First-principles data

| crystal | symmetry | system | theory | volume per atom [Å3/atom] | lab value |
|---|---|---|---|---|---|
| Cs2GeRnF6 | I4/mmm, No. 139 | - | r2SCAN+rVV10 | 22.1 | - |
| L12 Ir3Nb | - | - | GGA-PBEsol | 14.6 | volume 14.75 Å³/atom (diffraction) |
| strontium cadmium iodide (Sr2CdI6) | P-31m, No. 162 | - | r2SCAN+rVV10 | 42.5 | - |
| cubic CdSe | F-43m, No. 216 | at a pressure of 1.5 GPa | GGA-PBE | 28.8 | CdSe (P63mc) at ambient pressure: volume 28.05 Å³/atom (diffraction) |